Simulation summary

* C9H14EuN3O10S3 in #2: r²SCAN+rVV10 ΔE_hull 143 meV atom⁻¹, atomization energy per atom 4.67 eV/atom, volumetric mass density 2.33 g/cm³
* Ca3Pt7Cu2 in #166: r²SCAN absorptive part of the interband relative permittivity at 3 eV 11, absorptive part of the interband relative permittivity at 5 eV 5.0
* Sr5Nb4O15 in #164, negative charge carriers (e⁻): r²SCAN + SOC thermopower S with 1e+18 carriers/cm³ at 900 K -784 μV/K, thermopower S with 1e+19 carriers/cm³ at 900 K -586 μV/K, thermopower S with 1e+20 carriers/cm³ at 900 K -389 μV/K, thermopower S with 1e+21 carriers/cm³ at 900 K -199 μV/K
* Ag2ZnCl4 in #121: GGA-PBEsol atomic volume 26.5 Å³ per atom
* BaLa4Te5 in #12: r²SCAN+rVV10 distance between the nearest lanthanum and tellurium atoms 3.21 angstrom, distance between the nearest barium and tellurium atoms 3.36 angstrom
* Ag8Sb in #139: LDA near-Fermi-level density of states (DOS, window half-width ≈ 0.2 eV) 0.271 states/eV per atom
* CaF2 in Fm-3m: r²SCAN, at 300 K with vibrations atomic volume 13.7 Å³ per atom [experimental value: volume = 13.50 Å³/atom (100 K, diffraction)]
* Ni7Sn in #225, at 3 GPa: GGA-PBEsol net magnetic moment μ 0.29 μB per atom
* AgInS2 (110) on an AlGaAs2 (112) [zincblende (110)] substrate, coincidence cell 2: r²SCAN+rVV10 (remark: not checked against measurements) hole barrier from AgInS2 into AlGaAs2 -0.47 eV, electron barrier from AlGaAs2 into AgInS2 -1.05 eV
* Li2PbGeCl6 in #146: r²SCAN shifted to the HSE06 gap + SOC RI at 589 nm (polarization ⊥ c) 2.04, nc(589 nm) 2.02
* MgFeV(P2O7)2 in P1, at 300 K: r²SCAN+U median free path of the heat carriers 32 nm, median group velocity of heat-carrying phonons 3.4 km/s, thermal-conductivity-weighted median phonon lifetime 7.4 ps
* Rb2S5 in #19: HSE06 optical permittivity ε_opt 3.71, refractive index n 1.93, birefringence 0.123, optical reflectivity at photon energies below Eg 0.100, electronic part of the polarisability (αel) 22.0 Å³ per formula unit
* I4/mmm ZrAl3(001) on R32 Ni3S2(10-11): r²SCAN+rVV10 work of separation per unit area 2.62 J m-2, shortest film–substrate distance 2.47 angstrom, Φ(ZrAl3) − Φ(Ni3S2) -0.474 eV
* Ag2AlSnS4 in #82: HSE06 computed VBM–CBM gap 0.00 eV
* Na2FeS3 in #4: r²SCAN maximum local magnetic moment 2.98 μ_B, magnetization 0.00 T, min(E_non-FM) − EFM -94.1 meV per magnetic atom
* Ti6AuSb in #200: r²SCAN (remark: the magnetic order is undecided) net magnetic moment μ 0.00 μB per atom
* Ag2SnF8 in #12: r²SCAN and HSE06 optical permittivity ε_opt 2.72, ionic dielectric constant ε_ion 4.05, refractive index n 1.65, birefringence 0.222, optical reflectivity at photon energies below Eg 0.060, electronic part of the polarisability (αel) 13.4 Å³ per formula unit
* C13H14Cl2CoN2 in #11: r²SCAN+rVV10 second-order elastic constant C11 13.0 GPa, second-order elastic constant C12 10.6 GPa, second-order elastic constant C13 10.0 GPa, second-order elastic constant C22 26.3 GPa, second-order elastic constant C23 8.3 GPa, second-order elastic constant C33 18.4 GPa
* Ta2VPtN in #123: r²SCAN formation enthalpy -0.86 eV/atom
* BaYMn2O6 in #123: GGA-PBEsol c12 125.0 GPa, c13 109.3 GPa, c33 319.0 GPa, c44 102.2 GPa, Poisson's ratio from the Hill-averaged bulk and shear moduli 0.262, speed of sound (longitudinal, polycrystalline) 7.016 km/s
* LiAgIn2S4 in #82, same cell size and shape as LiAgGa2S4: DD-r²SCANH computed lowest direct band-gap energy E_dir 3.180 eV
* RbCaBr2Cl in #127: r²SCAN+rVV10 modulus of elasticity in shear 11.7 GPa, tensile modulus 30.5 GPa, Poisson ratio 0.30, volumetric mass density 3.20 g/cm³, modulus of hydrostatic compression 24.8 GPa, universal anisotropy factor AU 0.82
* KGeSe3 in #2: r²SCAN+rVV10 effective electron mass along a direction 5° from [010] 0.38 m_0, electron effective mass along an axis tilted 4 degrees from [10−1] 0.84 m_0, electron effective mass along an axis tilted 24 degrees from [111] 1.1 m_0
* Rh2IrAl in #139: r²SCAN Fermi-level density of states 0.46 per eV per atom
* Y3RuO7 in #20, at 300 kelvin: r²SCAN κph ∥ a 2.0 W/(m·K), κ_lat (b axis) 1.9 W/(m·K), κph ∥ c 2.7 W/(m·K)
* Co6AgIrAl8 in #221: r²SCAN (remark: doubtful) largest local magnetic moment (spin contribution) 0.725 μ_B
* LaNiAl6 in #123: r²SCAN absorptive part of the interband relative permittivity at 3 eV 20, absorptive part of the interband relative permittivity at 5 eV 6.3
* Ca2InSbO6 in #12, under biaxial strain of -1.6% in the (100) plane: r²SCAN atomic volume 12.4 Å³ per atom
* Ti3Pt on amorphous Al2O3: r²SCAN with HSE06 band edges (remark: a learned potential made the glass; doubtful) hole Schottky barrier 4.564 eV
* YIr5Si2 in #71: r²SCAN ρλ along the worst axis 15.1 ×10⁻¹⁶ Ω m²
* CsTmCdBr6 in P312: HSE06 (remark: 4f levels left out) computed VBM–CBM gap 4.70 eV
* AgO in P42/mmc: r²SCAN Ag-4d N(EF) per eV per Ag atom 0.35, O-2p N(EF) per eV per O atom 0.44